{"compound": "Ag2HgSnTe3S (110) surface", "space_group": "Cm", "system": "a half-occupied layer of Hg termination above Te", "method": "r2SCAN+rVV10", "averaged surface energy E_surf [J/m^2]": 0.35, "mean direction-averaged surface stress (tensile positive) [N/m]": 0.2}
{"compound": "Au4In3", "space_group": "I4/mmm", "method": "r2SCAN", "reflectance at 450 nm [%]": 73, "reflectance at 550 nm [%]": 73, "reflectance at 633 nm [%]": 75, "reflectance at 650 nm [%]": 75}
{"compound": "Rh2ZnB2 (rhodium zinc boride)", "space_group": "I4/mmm", "method": "r2SCAN", "Vzz(Rh) [×10²¹ V/m²]": -2.76, "asymmetry parameter η of the Rh EFG tensor": 0.00, "Vzz(Zn) [×10²¹ V/m²]": 2.13, "asymmetry parameter η of the Zn EFG tensor": 0.00, "magnitude of CQ(Zn) [MHz]": 6.28, "highest nuclear quadrupole resonance frequency of zinc [MHz]": 1.88}
{"compound": "W3O5(PO4)2", "space_group": "P-1", "method": "r2SCAN+rVV10", "theoretical density [g/cm3]": 5.48, "decomposition energy (negative if stable) [meV/atom]": 7, "E_coh per atom [eV per atom]": 6.19, "density of states at the Fermi level [per eV per atom]": 0.14}
{"compound": "Cu2ZnSiSe4", "space_group": "I-42m", "method": "r2SCAN", "per cent change in a-axis length for a unit-cell volume change of 1 per cent": 0.33, "axial strain εc (%) at a volume strain of 1%": 0.33}
{"compound": "PdCu3Ga3 intermetallic", "space_group": "P63/m", "method": "r2SCAN", "magnitude of CQ(Cu) [MHz]": 5.84, "highest nuclear quadrupole resonance frequency of copper [MHz]": 2.94, "Vzz(Ga) [×10²¹ V/m²]": 2.79, "asymmetry parameter η of the Ga EFG tensor": 0.49, "magnitude of CQ(Ga) [MHz]": 11.5, "highest nuclear quadrupole resonance frequency of gallium [MHz]": 5.99}
{"compound": "SOCl2", "space_group": "P21/m", "system": "at 4 GPa", "method": "optB88-vdW", "remark": "doubtful: it relaxed to a cell whose proportions differ from the given one's by over 8%", "softest optical mode frequency at q = 0 (negative if unstable) [cm^-1]": 77.29}
{"compound": "Tl2AgScCl6 (thallium silver scandium chloride)", "space_group": "R-3", "method": "r2SCAN+rVV10", "cell volume per atom [Å3/atom]": 26}
{"compound": "Ti2TcO6", "space_group": "P42/mnm", "system": "(110) surface, on: cation", "method": "r2SCAN+U", "remark": "with the H2O split", "energy of adsorption of H2O at a metal or metalloid ion site [eV]": -1.84, "cation-site adsorption energy of CO relative to that of H2O [eV]": 0.50}
{"compound": "La6AlSb2 (lanthanum aluminum antimonide)", "space_group": "P-62m", "method": "r2SCAN+rVV10", "La 5d projected DOS at the Fermi level (states/eV per La atom)": 0.60, "La 4f projected DOS at the Fermi level (states/eV per La atom)": 0.055, "Al 3p projected DOS at the Fermi level (states/eV per Al atom)": 0.16, "Sb 5s projected DOS at the Fermi level (states/eV per Sb atom)": 0.006, "Sb 5p projected DOS at the Fermi level (states/eV per Sb atom)": 0.065}
{"compound": "ZrSe", "space_group": "P63/mmc", "method": "r2SCAN", "B0 [GPa]": 117}
{"compound": "Gd3GaO6 (gadolinium gallium oxide)", "space_group": "Cmc21", "method": "Boltzmann equation in the hybrid HSE06", "remark": "without scattering by spins", "ratio of largest to smallest principal lattice thermal conductivity at 300 K from the phonon Boltzmann equation at the HSE06 level": 1.65, "LTC in the most thermally resistive direction at 300 K from the phonon Boltzmann equation at the HSE06 level [W/m-K]": 3.16, "average κL at 300 K (HSE06, BTE) [W/m-K]": 4.14, "experiment": "thermal conductivity = 3.2 W/(m K) (polycrystal, 98% dense, 295 K, laser flash)"}
{"compound": "Mn4Pd3Ni", "space_group": "P4/mmm", "method": "PBEsol", "softest optical mode frequency at q = 0 (negative if unstable) [cm^-1]": 77.92}
{"compound": "Li4CoPtO6 (lithium cobalt platinum oxide)", "space_group": "C2", "method": "r2SCAN+U", "ΔHf [eV per atom]": -1.6}
{"compound": "Ca2AlRhO5", "space_group": "Cmc21", "method": "r2SCAN", "Vzz(Al) [×10²¹ V/m²]": 1.69, "asymmetry parameter η of the Al EFG tensor": 0.75, "magnitude of CQ(Al) [MHz]": 5.97, "highest nuclear quadrupole resonance frequency of aluminum [MHz]": 1.65, "Vzz(Rh) [×10²¹ V/m²]": -2.48, "asymmetry parameter η of the Rh EFG tensor": 0.14}
{"compound": "BaIn2O4 (barium indium oxide)", "space_group": "P21/c", "system": "tin replacing indium, site 4e at 0.08 0.24 0.19", "method": "HSE06", "(+/0) thermodynamic transition level above the valence band edge [eV]": 2.78, "(+/0) thermodynamic transition level below the conduction band edge [eV]": 0.00}
{"compound": "La2Pd3Ga2", "space_group": "Cmcm", "method": "r2SCAN", "maximum ρλ over the transport axes [×10⁻¹⁶ Ω m²]": 30.2}
{"compound": "YIrAs (yttrium iridium arsenide)", "space_group": "P-62m", "method": "r2SCAN", "DOS(EF) [per eV per atom]": 0.38}
{"compound": "TaMo intermetallic", "space_group": "Imma", "method": "MACE-MPA-0 (machine-learned potential)", "softest optical mode frequency at q = 0 (negative if unstable) [cm^-1]": 135.7}
{"compound": "Co3Si5", "space_group": "R-3m", "method": "PET-MAD, harmonic, on a structure that the potential relaxed and DFT didn't", "lowest zone-center optical phonon frequency (MLIP, imaginary shown as negative) [cm^-1]": 125, "highest Γ-point phonon frequency without LO-TO splitting (machine-learning potential) [cm^-1]": 450, "minimum phonon frequency over cell-doubling q-points with a machine-learned interatomic potential (negative values denote imaginary frequencies) [cm^-1]": 76, "imaginary soft-mode frequency from an ML potential (most negative value, 0 if none) [cm^-1]": 0, "upper limit of the phonon spectrum predicted by an ML potential [cm^-1]": 470, "⟨ωph⟩ (ML potential) [cm^-1]": 284}
{"compound": "Rb3Tl2AgCl6 (rubidium thallium silver chloride)", "space_group": "C2/m", "method": "r2SCAN+rVV10", "Vzz(Tl) [×10²¹ V/m²]": 4.83, "asymmetry parameter η of the Tl EFG tensor": 0.06, "Vzz(Ag) [×10²¹ V/m²]": 0.90, "asymmetry parameter η of the Ag EFG tensor": 0.80}
{"compound": "Sr5Bi3O (strontium bismuth oxide)", "space_group": "I4/mcm", "method": "r2SCAN+rVV10", "occupation n_6s per Bi atom": 1.8, "occupied Bi 6s band centre relative to the VBM [eV]": -10.18, "occupation n_6p per Bi atom": 4.7, "occupied Bi 6p band centre relative to the VBM [eV]": -1.61, "occupation n_2p per O atom": 5.4, "occupied O 2p band centre relative to the VBM [eV]": -3.51}
{"compound": "Mg6AgIn2 intermetallic", "space_group": "P-62m", "method": "r2SCAN", "elastic constant C11 [GPa]": 94.9, "elastic constant C12 [GPa]": 30.3, "elastic constant C13 [GPa]": 34.3, "elastic constant C33 [GPa]": 60.5, "elastic constant C44 [GPa]": 15.1}
{"compound": "LaZnAl11O19 (lanthanum zinc aluminum oxide)", "space_group": "P63mc", "system": "at 600 K", "method": "r2SCAN", "cubic-to-harmonic force ratio in percent at classical thermal displacements": 16, "percentage of the inverse lifetime of heat-carrying phonons due to four-phonon collisions": 10, "wave-like tunneling share of κL in percent": 36}
{"compound": "C8H21NO4S", "space_group": "P-1", "method": "HSE06+D3(BJ)", "calculated direct gap Eg,dir [eV]": 7.718}
{"compound": "CsBeVO4 (cesium beryllium vanadium oxide)", "space_group": "Pnma", "method": "r2SCAN", "me* along c [m_e]": 2.2, "me*[100] [m_e]": 3.6, "effective electron mass in the b direction [m_e]": 3.8}
{"compound": "NaKO (sodium potassium oxide)", "space_group": "R3m", "method": "PBEsol", "softest optical mode frequency at q = 0 (negative if unstable) [cm^-1]": 168.8, "average high-frequency dielectric constant": 3.360, "directionally averaged lattice thermal conductivity κL at 300 K [W/m-K]": 3.401, "lattice thermal conductivity perpendicular to the c axis at 300 K [W/m-K]": 3.892, "phonon thermal conductivity along the c-axis at 300 K [W/m-K]": 2.419, "lattice thermal conductivity (κxx + κyy + κzz)/3 at 300 K with one isotope per element [W/m-K]": 3.406}
{"compound": "Ba2Pd4AgGa3", "space_group": "P-4m2", "method": "r2SCAN", "imaginary dielectric function ε2 (interband only) at 0.5 eV": 58, "imaginary dielectric function ε2 (interband only) at 0.75 eV": 48, "imaginary dielectric function ε2 (interband only) at 1 eV": 33, "imaginary dielectric function ε2 (interband only) at 1.25 eV": 21, "imaginary dielectric function ε2 (interband only) at 1.5 eV": 19, "imaginary dielectric function ε2 (interband only) at 2 eV": 13}
{"compound": "ZrTeSe", "space_group": "C2/m", "method": "HSE06", "calculated monolayer band gap [eV]": 0.37}
{"compound": "GaSb/In0.6875Al0.3125As0.875Sb0.125 heterostructure on a (001) GaSb substrate", "method": "HSE06 + spin-orbit coupling", "ΔEc (In0.6875Al0.3125As0.875Sb0.125 relative to GaSb) [eV]": -0.520, "ΔEv (GaSb relative to In0.6875Al0.3125As0.875Sb0.125) [eV]": 0.519, "calculated band gap of GaSb [eV]": 0.589, "calculated band gap of In0.6875Al0.3125As0.875Sb0.125 [eV]": 0.588}
{"compound": "Ca2MgO2Br2", "space_group": "I4/mmm", "method": "r2SCAN+rVV10", "electron mass m* in the basal (ab) plane [m_e]": 1.1, "me* along c [m_e]": 0.52}
{"compound": "SrRuF6 (strontium ruthenium fluoride)", "space_group": "P-1", "system": "(01-1) slab, F termination above F, F and SrRu, from the bulk band edges", "method": "r2SCAN", "E_vac − E_CBM [eV]": 6.2}